Calculated properties

crystal; space group; case; experiment; functional; result
InN; -; (0001)-plane biaxial strain: +1.5%; unstrained InN (wurtzite, P63mc): bulk modulus 125 GPa (X-ray diffraction); PBEsol; compression modulus 125 GPa
Fe2Ga9; I4/mmm; -; -; r2SCAN; "current spin polarization along the optimal direction 24 %; maximal altermagnetic spin-splitting energy 0.67 eV; average altermagnetic spin splitting 0.125 eV; stabilization energy of the best altermagnetic state over the best non-altermagnetic state 26.5 meV per magnetic atom"
ZnCr2Se4; P6_3mc; -; "ZnCr2Se4 (Fd-3m): ordered moment 3 μB (for Cr, 4.2 K); ZnCr2Se4 (spinel, Fd-3m): saturation moment per atom 0.8571 μB (2 K, magnetisation)"; r2SCAN; "site magnetic moment (max.) 2.98 μ_B; magnetization 0.48 T; energy advantage of parallel spin alignment over the best alternative arrangement 8 meV per magnetic atom"
chalcopyrite BeCN2; I-42d; -; -; r2SCAN; energy relative to the most stable decomposition products 130 meV per atom
RbK7ZnSn; P3m1; -; -; r2SCAN; volume per atom 63.8 Å^3/atom
Fe3O4F; C2/c; -; -; r2SCAN; "density 4.90 g cm⁻³; energy relative to the most stable decomposition products 54 meV per atom; cohesive energy 5.07 eV atom⁻¹"
TbMnWO6; Pna21; -; -; r2SCAN+U; E_form -2.74 eV atom⁻¹
In2Se2S; Cc; -; -; HSE06; computed smallest direct band-gap energy Eg,dir 1.94 eV
Y2SbO2; I4/mmm; -; -; r2SCAN, from the optical spectrum; free-carrier plasma energy 4.77 eV
NiMnS2; Pmc2_1; -; -; r2SCAN+rVV10; "site magnetic moment (max.) 4.00 μ_B; magnetization 0.47 T; energy advantage of parallel spin alignment over the best alternative arrangement 40 meV per magnetic atom"
NaLaRhH6; Pmmm; -; -; PBEsol, from the Fermi surface; directionally averaged Drude plasma energy 3.29 eV
La2AgSBr5; Pm; -; -; DD-r2SCANH with spin-orbit coupling; Eg^dir − Eg (DD-r2SCANH) 0.07 eV